DFT results

compound; space group; case; functional; remark; result; experiment
BaScMgSn2; I-4m2; -; r2SCAN; -; bulk modulus (K) 43.6 GPa; -
K(HF)(H2PO4); P21/c; positive charge carriers (holes); HSE06 with spin–orbit coupling; The holes are so heavy that they may hop rather than move in bands, which the calculation assumes; "Seebeck coefficient at 900 K and a carrier concentration of 1e+18 cm⁻³ 891 uV/K; Seebeck coefficient at 900 K and a carrier concentration of 1e+19 cm⁻³ 692 uV/K; Seebeck coefficient at 900 K and a carrier concentration of 1e+20 cm⁻³ 494 uV/K; Seebeck coefficient at 900 K and a carrier concentration of 1e+21 cm⁻³ 295 uV/K"; -
Ga2S3; Cmc21; -; r2SCAN+rVV10; -; "gallium 4s occupation number per atom 0.9; mean energy of the filled gallium 4s states measured from the valence band edge -7.00 eV; gallium 4p occupation number per atom 1.7; sulfur 3p occupation number per atom 4.5; mean energy of the filled sulfur 3p states measured from the valence band edge -2.31 eV"; -
TaRu2Zn; P4/mmm; -; r2SCAN; -; "reflectance (λ = 450 nm) 60 %; reflectance (λ = 550 nm) 53 %; reflectance (λ = 633 nm) 47 %; reflectance (λ = 650 nm) 46 %"; -
C14H16O; P-1; -; r2SCAN+rVV10; -; "EFG tensor eigenvalue V_zz for O -17.7 ×10²¹ V/m²; electric field gradient asymmetry η at the oxygen nucleus 0.25; O NQCC (absolute value) 11.0 MHz; maximum oxygen nuclear quadrupole resonance (NQR) frequency 3.25 MHz"; -
Sn2Te5; C2/m; (40-1) face; r2SCAN+rVV10; -; specific surface energy 0.30 J m-2; -
Mg6AuGa2; P-62m; -; r2SCAN; -; "σ_abs/V for a small spherical nanoparticle in water at λ = 400–700 nm 9.1 μm²/μm³; σ_abs/V for a small spherical nanoparticle in water at λ = 700–1350 nm 2.7 μm²/μm³"; -
SrAg4; I4/mmm; -; SevenNet-l3i5 (machine-learned potential); -; minimum optical phonon frequency ω_min at the Γ point (imaginary modes negative) 32.65 cm^-1; -
LaInTe2; I41/amd; -; rev-vdW-DF2; -; total magnetic moment per atom 0.00 μB/atom; -
LaMg11Ag; C2/m; -; r2SCAN; -; "single-crystal elastic constant C44 44.2 GPa; single-crystal elastic constant C55 28.5 GPa; single-crystal elastic constant C66 26.6 GPa; single-crystal elastic constant C15 1.6 GPa; single-crystal elastic constant C25 -3.8 GPa; single-crystal elastic constant C35 0.9 GPa"; -
NiMnTeO6; P42nm; -; r2SCAN+U and HSE06; -; "high-frequency dielectric constant 6.10; ε_0 − ε_∞ 7.43; index of refraction 2.47; birefringence Δn 0.163; below-gap reflectance 0.179; electronic part of the polarisability (α_el) 13.9 Å³ per formula unit"; -
CsAg2PS4; I222; -; r2SCAN+rVV10; -; "electron density-of-states effective mass 0.43 m_e; conduction band effective density of states N_c at 300 K 7.1e+18 cm^-3; CB1–CB2 separation 1.18 eV; m_h 0.55 m_e; density of states effective mass of holes 0.53 m_e; effective valence band density of states (300 K) 9.7e+18 cm^-3"; -
K2CuVS4; Fddd; -; r2SCAN and r2SCAN+rVV10; -; "high-frequency dielectric constant 4.85; ε_0 − ε_∞ 2.78; index of refraction 2.20; birefringence Δn 0.479; below-gap reflectance 0.141; electronic part of the polarisability (α_el) 25.7 Å³ per formula unit"; -
AuBiS2; R-3m; +1.5% biaxial strain in the (0001) plane, other dimensions held; GW (G0W0 from HSE06); -; calculated minimum direct energy gap 2.233 eV; -
EuPd2; Fd-3m; -; r2SCAN; -; "reflectance dip wavelength 600 nm; reflectivity at the dip wavelength 53 %"; -
Sc3AuGe3; C2/m; -; r2SCAN; -; "Sc 3d contribution to N(E_F) in states per eV per Sc atom 0.75; Au 5d contribution to N(E_F) in states per eV per Au atom 0.095; Ge 4s contribution to N(E_F) in states per eV per Ge atom 0.013; Ge 4p contribution to N(E_F) in states per eV per Ge atom 0.17"; -
MgZn3Se4; I-42m; -; r2SCAN; -; "coefficient of thermal expansion (CTE) in the a direction at 300 K 7.2 ppm/°C; thermal expansion coefficient along the b axis at 300 K 7.2 ppm/°C; α_c(300 K) 7.7 ppm/°C"; -
SrMgSi; Pnma; vanadium at the magnesium position; r2SCAN with HSE06 band edges; -; "(+1/0) donor level above the valence band 0.08 eV; (+1/0) donor level below the conduction band 0.28 eV"; -
YbTaO4; P2/c; -; r2SCAN; -; "√⟨u_a²⟩ of Yb at 298 K 0.060 Å; u_rms(Yb) along b at 298 K 0.065 Å; root-mean-square displacement of ytterbium along the c axis at 298 K 0.061 Å; √⟨u_a²⟩ of Ta at 298 K 0.056 Å; u_rms(Ta) along b at 298 K 0.059 Å; root-mean-square displacement of tantalum along the c axis at 298 K 0.053 Å"; -
rutile-type IrO2(100)/cubic ZnS(110) Schottky contact; -; -; r2SCAN+rVV10 with HSE06 band edges; this method failed a lab check: a barrier's change between two metals on one substrate; "n-type Schottky barrier 1.96 eV; p-type Schottky barrier 1.44 eV"; -
PbCrO4; Pnma; -; HSE06; -; calculated band gap E_g 2.93 eV; PbCrO4 (monazite, monoclinic P21/n, P21/c): band gap 2.3 eV (optical absorption)
NbCoCu4; F-43m; -; MS1; doubtful: a missing or small moment may come from starting with too little spin, or none; V/N 12.1 Å³ per atom; -
Ba2CaTeO6; Fm-3m; -; r2SCAN; -; "mean on-site interatomic force constant (IFC) for Ba 89 N/m; mean on-site interatomic force constant (IFC) for Ca 176 N/m; mean on-site interatomic force constant (IFC) for Te 755 N/m; mean on-site interatomic force constant (IFC) for O 190 N/m"; -
vacancy-ordered double perovskite K2TiCl6; -; -; HSE06; -; calculated band gap E_g 3.39 eV; -
Mn4Pd3Fe; P4/mmm; -; r2SCAN; without LO-TO splitting; maximum zone-center phonon frequency (no LO-TO splitting) 255 cm^-1; -
RbIrPoO6; P312; -; HSE06; -; calculated band gap E_g 0.83 eV; -
NbRhSi; Pnma; (001) face, top layer Rh, then Si; r2SCAN; -; tensile surface stress τ averaged over in-plane directions 3.1 N/m; -
Mn4Al3; C2/m; -; r2SCAN; -; "average atomic basin volume of manganese from Bader analysis 15.2 Å³; average atomic basin volume of aluminum from Bader analysis 13.4 Å³"; -
TiPdPt14; P4/mmm; -; r2SCAN; -; "real dielectric function ε_1(633 nm) -23; imaginary permittivity ε″ at 633 nm 29"; -
Ra3TiS5; I4/mcm; at 300 K; r2SCAN+rVV10; -; "lattice heat conductivity 0.91 W/(m K); isotopically pure lattice thermal conductivity 0.91 W/(m K); κ_ph with boundary scattering for 100 nm grains 0.74 W/(m K); lattice heat diffusivity 0.69 mm²/s; volumetric specific heat at constant volume 1.31 MJ/(m³ K); heat-capacity-weighted anharmonic linewidth-to-frequency ratio in percent 4.2"; -
Ti2Co3Pt3; Pmmm; -; r2SCAN; -; "average Ti Bader charge 1.55 e; average Co Bader charge 0.00 e; average Pt Bader charge -1.03 e"; -
CeAuZn; Pnma; -; r2SCAN; -; "Drude plasma frequency 2.98 eV; rms electron group velocity at E_F 3.72 ×10⁵ m/s; product of electrical resistivity ρ and carrier mean free path λ 22.1 ×10⁻¹⁶ Ω m²; lowest plasma frequency ω_p 2.78 eV; maximum plasma frequency 3.31 eV; resistivity × MFP along the best axis 19.6 ×10⁻¹⁶ Ω m²"; -